When D03 Fe3Ga is calculated with GGA-PBEsol (remark: doubtful), the volume is 11.4 Å³ per atom. Measurements on Fe3Ga (Pm-3m) find a volume of 12.45 Å³/atom (diffraction).

When cubic intermetallic IrCd2 (Fm-3m) is calculated with GGA-PBEsol (remark: doubtful: two programs disagree under PBEsol), the volume is 20.6 Å³ per atom.

We ran r²SCAN on trigonal barium cobalt oxide (Ba5Co5O14) (P-3m1) and found that its volume is 13.6 Å³ per atom.

When VGa (Cmcm) is calculated with LDA, the volume is 13.4 Å³ per atom.

When trigonal intermetallic La2MgZn3 (P-3m1) is calculated with r²SCAN, the volume is 23.8 Å³ per atom.

When KSi2Se4 (C2/m) is calculated with r2SCAN+rVV10, the volume is 29.9 Å³ per atom.

When CuPt3O8 (R-3m) is calculated with r2SCAN+rVV10, the volume is 11.5 Å³ per atom.

When monoclinic Zn2Te3O8 (C2/c) is calculated with PBE0, the volume is 15.1 Å³ per atom. Measurements on Zn2Te3O8 (C2/c) find a volume of 14.82 Å³/atom (diffraction).

When Cd4OSe3 (Pmn21) is calculated with BEEF-vdW, the volume is 26.7 Å³ per atom.

We ran HSE03 on orthorhombic intermetallic HfTiNb8 (Cmmm) (+1.5% biaxial strain in the (010) plane) and found that its volume is 18.4 Å³ per atom.

When perovskite erbium chromite is calculated with r2SCAN+U+rVV10, the volume is 10.6 Å³ per atom. Measurements on ErCrO3 (Pnma) find a volume of 10.83 Å³/atom (diffraction).

When orthorhombic intermetallic Y3Ni2Cu9 (Immm) is calculated with r²SCAN, the volume is 15.2 Å³ per atom.

When hexagonal intermetallic Pa3Tc2PdSn3 (P-62m) is calculated with r²SCAN, the volume is 21.4 Å³ per atom.

We ran PET-OMat-S (machine-learned potential) on Ti3Sb (Cmcm) and found that its volume is 17.8 Å³ per atom. In the lab, Ti3Sb (Pm-3n) shows a volume of 17.76 Å³/atom (diffraction).

We ran r²SCAN on fluorite americium dioxide and found that its volume is 13.0 Å³ per atom. In the lab, it shows a volume of 12.95 Å³/atom (diffraction).

When Hf4Pt3Au (Pm) is calculated with LDA, the volume is 18.2 Å³ per atom.

When NbMoSi2C4 (P3m1) is calculated with PET-OMat-S (machine-learned potential), the volume is 12.0 Å³ per atom.

We ran r2SCAN+rVV10 on K6AlP3 (P21/m) and found that its volume is 28.5 Å³ per atom.

We ran r²SCAN on monoclinic intermetallic Sc2PtSn2 (C2/m) and found that its volume is 21.6 Å³ per atom.

When monoclinic Ba3GeI2 (C2/m) is calculated with r2SCAN+rVV10, the volume is 43.5 Å³ per atom. As measured, Ba3GeI2 (Fddd) has a volume of 43.70 Å³/atom (diffraction).

When rhombohedral nickel platinum oxide (NiPtO2) (R-3m) is calculated with r2SCAN+U, the volume is 10.8 Å³ per atom.

We ran r²SCAN on triclinic KPr(SO4)2 (P-1) and found that its volume is 13.3 Å³ per atom. Experimentally, it has a volume of 13.17 Å³/atom (diffraction).

When double perovskite LiLa2RuO6 is calculated with r²SCAN, the volume is 12.3 Å³ per atom. As measured, it has a volume of 12.20 Å³/atom (diffraction).

We ran r2SCAN+rVV10 on monoclinic (Br5)(AsF6) (C2/c) and found that its volume is 24.6 Å³ per atom.

When rhombohedral Ru4GeSi3 (R3) (at 8 GPa) is calculated with BEEF-vdW, the volume is 13.1 Å³ per atom.

We ran r2SCAN+rVV10 on K4PdP2S8 (P-1) and found that its volume is 25.3 Å³ per atom.

We ran r²SCAN on monoclinic barium tungsten oxide (BaW2O7) (P2_1/c) and found that its volume is 14.3 Å³ per atom.

When hexagonal intermetallic YZnGa (P6_3mc) (at 12 GPa) is calculated with PET-OMAD-S (machine-learned potential), the volume is 17.1 Å³ per atom.

When orthorhombic magnesium protactinium osmium oxide (Mg2PaOsO8) (Cmmm) is calculated with r²SCAN, the volume is 11.9 Å³ per atom.

We ran MS0 on tetragonal intermetallic Sc4AuAg3 (P4/mmm) and found that its volume is 19.7 Å³ per atom.

We ran r²SCAN on tetragonal intermetallic TiNbAl2 (I-4m2) and found that its volume is 16.4 Å³ per atom.

We ran r2SCAN+rVV10 on Hf4RhCu (P4/mmm) and found that its volume is 18.4 Å³ per atom.